Simulation summary

## Sn3Cu2La3 (space group No. 63)
r2SCAN results
G-modulus: 39 GPa
Young's modulus: 97 GPa

## Pt3Co13 (space group No. 160)
r2SCAN results
formation energy per atom: -0.05 eV/atom

## TiAg2CaF8 (space group No. 10)
r2SCAN results
calculated direct-gap volume deformation potential a_V: 0.78 eV
hydrostatic bulk modulus: 18.9 GPa

## Ti2Te (space group No. 12)
r2SCAN results
formation energy per atom: -0.56 eV/atom

## W3SSe5 (space group No. 156)
rVV10 results
remark: without LO-TO splitting
highest optical phonon frequency at Γ: 342 1/cm

## In2AgY (space group No. 123)
r2SCAN results
hyperbolic bandwidth: 0.00 eV
average imaginary part of the interband relative permittivity (800–2500 nm): 27

## lutetium pyrogermanate (space group No. 2)
r2SCAN results
electron density-of-states effective mass: 0.39 m_e
electron effective density of states (Nc) at 300 K: 6.2e+18 cm^-3
splitting between the lowest and second-lowest conduction bands: 1.18 eV
effective hole mass: 15 m_e
hole density-of-states effective mass: 14 m_e
effective density of states for holes at T = 300 K: 1.4e+21 cm^-3

## Co6FeGe3 (space group No. 11)
r2SCAN results
plasma frequency: 4.13 eV
rms electron group velocity at E_F: 4.31 ×10⁵ m/s
figure of merit ρ_0λ: 17.2 ×10⁻¹⁶ Ω m²
ω_p,min: 3.85 eV
maximum plasma frequency: 4.33 eV
resistivity–mean free path product along the best axis: 15.5 ×10⁻¹⁶ Ω m²

## TiW2RuN4 (space group P-3m1)
PBEsol results
density of states within about 0.2 eV of the Fermi energy: 0.614 states/eV per atom

## half-Heusler GaLiSi
HISS results
calculated energy band gap: 0.77 eV

## AlGaFe3 (space group No. 166)
r2SCAN results
imaginary part of the interband dielectric function at 3 eV: 11
imaginary part of the interband dielectric function at 5 eV: 7.8

## PtBaNa2H8 (space group No. 164)
r2SCAN results
valence-band hole effective mass within the ab plane: 0.52 m_e
m_h* (∥ c): 8.9 m_e

## CaCoCmO4 (space group No. 107)
r2SCAN+U results
remark: One compound that might be among its lowest competing phases, Co3Cm4O10 (structure by analogy, space group P2_1/c, with 68 atoms in its primitive cell), went uncalculated, so the energy above the hull may be too low
convex hull distance ΔE_hull: 33 meV per atom

## 2H-barium nickelate (space group No. 194), (20-21) face, terminated by a half layer of Ni, with O beneath, from the bulk band edges
r2SCAN+U results
surface electron affinity χ: 3.75 eV

## melt-quenched amorphous Ti0.82La0.18O1.91
r2SCAN+rVV10 results
remark: a learned potential made the glass
density ρ: 4.54 g/cm³

## molybdite (molybdenum trioxide), C incorporated on the O sublattice, Wyckoff position 4c at (0.09, 0.25, 0.52), chemical potentials set by the host's decomposition phases
r2SCAN+rVV10 with HSE06 band edges results
formation energy with the Fermi level at midgap: 3.84 eV

## W2Ba3O9 (space group No. 167), K incorporated on the Ba sublattice
r2SCAN with HSE06 band edges results
ZPL position for electron capture by a center of charge 0: 3.81 eV
E_rel (e⁻ capture at q = 0): 1.35 eV
average phonon energy for electron capture in charge state 0: 54 meV
lower limit of the Huang-Rhys parameter for electron capture at q = 0: 25.2
classical NMP barrier (e⁻ capture, initial charge state 0): 1.12 eV
free-to-bound emission peak (radiative electron capture, initial q = 0): 2.46 eV

## IGZO (space group No. 10), Sn incorporated on the Ga sublattice next to Sn incorporated on the Ga sublattice, long-range-ordered alloy
HSE06 results
remark: shallow levels aren't counted
only stable defect charge: 2 e

## MoV5Ge2 (space group No. 115)
PBEsol with the coupling to phonons results
Sommerfeld constant γ: 64.30 mJ/(mol K²)

## scheelite-type BaMoO4 (space group I41/a)
r2SCAN results
bulk modulus K: 64 GPa
experiment: bulk modulus 56 GPa (scheelite, high-pressure synchrotron powder X-ray diffraction)

## NbRb3O4 (space group No. 62), (110) face
r2SCAN results
surface formation energy: 0.38 J/m²

## C8H5N5 (space group P-1)
r2SCAN+rVV10 shifted to the HSE06 gap results
photon energy at which the direct absorption coefficient reaches 1 μm⁻¹: 4.38 eV
calculated energy difference ΔE (absorption onset minus band gap): 0.02 eV
photon energy at which the direct absorption coefficient reaches 10 μm⁻¹: 4.41 eV
linear absorption coefficient (direct transitions, 589 nm): 0.00 per μm
ideal solar cell efficiency η (thickness L = 0.5 μm, direct absorption): 0.0 %

## CuAg2I3 (space group No. 36)
r2SCAN+rVV10 results
volume: 31.7 Å³/atom

## selenium (space group No. 12), at a pressure of 2 GPa
PET-OMat-S+D3(BJ) (machine-learned potential) results
wavenumber of the lowest-lying optical phonon at the Brillouin zone centre (negative if imaginary): 31.23 1/cm

## CdCuAgSiS4 (space group No. 82)
r2SCAN+rVV10 results
G-modulus: 22 GPa
Young's modulus: 61 GPa

## C28H26N4O6 (space group No. 2)
r2SCAN+rVV10 results
convex hull distance ΔE_hull: 273 meV per atom
crystal binding energy relative to isolated atoms: 5.02 eV/atom
density ρ: 1.35 g/cm³

## PtRh3La2 (space group No. 166)
HSE06 results
calculated energy band gap: 0.00 eV

## hexagonal molybdenum phosphide, shear strain of +1.5% between the [11-20] and [1-100] directions
r2SCAN results
electrical resistivity at 300 K: 11.2 μΩ cm

## NaAgMoCl6 (space group P-31c)
r2SCAN+U shifted to the HSE06 gap results
zero-frequency electronic refractive index: 2.04
high-frequency dielectric constant: 4.18
refractive index at 589 nm: 2.22
long-wavelength refractive-index anisotropy: 0.028
Δn(589 nm): 0.140
photon energy at which the direct absorption coefficient reaches 1 μm⁻¹: 1.49 eV

## Cd4BeSeTe4 (space group R3m)
HSE06 results
calculated energy band gap: 1.39 eV

## eta-Sn4Au (space group No. 68)
PBEsol + spin-orbit coupling results
superconducting pairing gap: 0.30 meV
spread in the pairing gap Δ: 26 %
λ_L: 49 nm
superconducting coherence length: 320 nm
γ (with electron-phonon mass enhancement): 8.9 mJ/(K² mol of formula units)
spin-summed Fermi-level DOS: 0.44 per eV per atom

## K2RuONCl5 (space group Pnma)
HSE06 results
calculated smallest direct band-gap energy E_g,dir: 3.36 eV
bandgap calculated with spin–orbit coupling (SOC): 3.33 eV